Laboratory data

compound, source, unit-cell volume [Å³]
"La2Mg17 (hexagonal, P63/mmc, 38 atoms per cell)", measured, 951.8
"RbH2PO4 (KDP type, I-42d, Z = 4, 298 K)", measured, 422.4
"NaIO4 (I41/a, 24 atoms per cell, diffraction)", measured, 337.9
"NaBr (cubic, Fm-3m, 8 atoms per cell, 298 K, asymmetric X-ray film method)", measured, 213.1
"K2LiAlF6 (Fm-3m, Z = 4, single crystal, single-crystal X-ray diffraction)", measured, 482.3
"BPO4 (tetragonal, I-4, 12 atoms per cell, grown by chemical transport)", measured, 125.3
"Ba2CrUO6 (Fm-3m, Z = 4, experimental value quoted from Galasso)", measured, 571.2
"Sc5Ir4Si10 (Sc5Co4Si10 type, P4/mbm, Z = 2)", measured, 618.3